| compound | conventional cell volume [Å³], experimental |
|---|---|
| HoCuS2 (Pnma, 16 atoms per cell, diffraction) | 332.2 |
| C7H11NO3S (Cc, 92 atoms per cell, 150 K, diffraction) | 791.2 |